{"compound": "cubic CdPd3O4", "space_group": "#223", "system": "p-type carriers", "method": "r2SCAN + SOC", "remark": "The undoped crystal's own electrons and holes change the coefficient by 10 μV/K or more up to 10²⁰ per cm³ at 300 K, up to 10²¹ at 600 K and up to 10²¹ at 900 K, and the second set's often at heavier doping and lower temperature too. Those values, of which some even have their sign reversed, hang on the overlap, and on giving electrons and holes the same relaxation time. r2SCAN can close a real gap", "Seebeck coefficient α for a doping density of 1e+18/cm³ at 900 K [uV/K]": 25, "Seebeck coefficient α for a doping density of 1e+19/cm³ at 900 K [uV/K]": 25, "Seebeck coefficient α for a doping density of 1e+20/cm³ at 900 K [uV/K]": 32, "Seebeck coefficient α for a doping density of 1e+21/cm³ at 900 K [uV/K]": 81}
{"compound": "RbErO2(0001) on top of tetragonal BaTiO3(100), lattice match 2", "method": "r2SCAN+rVV10", "work of separation [J m⁻²]": 0.435, "smallest cross-interface atomic separation [Å]": 3.08, "interface dipole potential step ΔV [eV]": -2.87}
{"compound": "monoclinic Cs2LuYSi2S8", "space_group": "#4", "method": "PBEsol ΔSCF, scaled to measurement", "estimated energy of the first Ce³⁺ 4f–5d absorption band [eV]": 2.93}
{"compound": "Sr2RhIr3Sn4", "space_group": "P-4m2", "method": "DFT (r2SCAN)", "R(450 nm) [%]": 49, "R(550 nm) [%]": 55, "R(633 nm) [%]": 59, "R(650 nm) [%]": 61}
{"compound": "cubic SrMgNiH4", "space_group": "#198", "method": "DFT (r2SCAN)", "max. EO coefficient r_ij [pm/V]": 3.53, "maximum electro-optic figure of merit n³r [pm/V]": 56.5, "largest n³r divided by the dielectric constant along the field [pm/V]": 3.25, "refractive index (RI)": 2.52}
{"compound": "BaZn2F7", "space_group": "Cmmm", "method": "DFT (r2SCAN)", "partial DOS of Ba 5d states at E_F per eV and Ba atom": 0.004, "partial DOS of Zn 3d states at E_F per eV and Zn atom": 0.39, "partial DOS of F 2p states at E_F per eV and F atom": 0.43}
{"compound": "trigonal Ta3V8Mo", "space_group": "#156", "method": "DFT (r2SCAN)", "real part of the relative permittivity at 633 nm": 5.3, "imaginary part of the dielectric function at 633 nm": 39}
{"compound": "low kalsilite (KAlSiO4)", "method": "hybrid DFT (HSE06)", "high-frequency relative permittivity": 2.31, "refractive index (RI)": 1.52, "linear birefringence": 0.004, "normal-incidence reflectance below the band gap": 0.043, "optical polarizability [Å³ per formula unit]": 7.31, "experimental value": "refractive index 1.542 (kalsilite, at 589 nm), size of the birefringence 0.005 (kalsilite, at 589 nm)"}
{"compound": "tetragonal CrMoO4", "space_group": "#109", "method": "hybrid DFT (HSE06)", "calculated direct band gap [eV]": 2.04, "calculated density [g/cm³]": 5.59}
{"compound": "tetragonal MgZnGeO4", "space_group": "#91", "method": "DFT (r2SCAN)", "incompressibility [GPa]": 179}
{"compound": "orthorhombic Ba2AuTe3", "space_group": "#63", "method": "r2SCAN+rVV10", "electron occupation of the 5p subshell per barium atom": 6.0, "barium 5p band centre (filled states only, Fermi level at zero) [eV]": -13.09, "electron occupation of the 5d subshell per gold atom": 9.7, "gold 5d band centre (filled states only, Fermi level at zero) [eV]": -4.04, "electron occupation of the 5s subshell per tellurium atom": 1.9, "tellurium 5s band centre (filled states only, Fermi level at zero) [eV]": -10.39}
{"compound": "F-43m BAs(110) on Fd-3m ZnAl2O4(110)", "method": "r2SCAN+rVV10 with HSE06 band edges", "valence band lineup (film measured from the substrate) [eV]": 3.69, "conduction band lineup (film measured from the substrate) [eV]": -0.59}
{"compound": "orthorhombic AlSbO4", "space_group": "#65", "system": "temperature: 300", "method": "Boltzmann equation in r2SCAN", "orientation-averaged phonon thermal conductivity at 300 K from r²SCAN Boltzmann transport calculations [W/mK]": 44.94, "lowest directional κ_L at 300 K (r2SCAN, phonon BTE) [W/mK]": 28.49, "max/min LTC anisotropy at 300 K (DFT-r2SCAN + BTE)": 2.06, "mean phonon Γ/ω at 300 K (r2SCAN BTE) [%]": 0.75, "Wigner coherence term as a fraction of the total lattice thermal conductivity at 300 K (r2SCAN, Boltzmann transport) [%]": 0.61}
{"compound": "hexagonal Ti3SiB4", "space_group": "#187", "system": "element: Si", "method": "DFT (r2SCAN)", "surface energy γ of the lowest-energy face in its most stable termination [J m⁻²]": 2.65, "work function Φ for the most stable facet and termination [eV]": 5.06, "plan-view Si share of the lowest-surface-energy plane [%]": 91}
{"compound": "monoclinic Ti6N5", "space_group": "#12", "method": "DFT (r2SCAN)", "D(E_F) [per eV per atom]": 0.45}
{"compound": "hexagonal MoIr5", "space_group": "#189", "method": "DFT (r2SCAN)", "real part of the relative permittivity at 633 nm": -6.3, "imaginary part of the dielectric function at 633 nm": 44}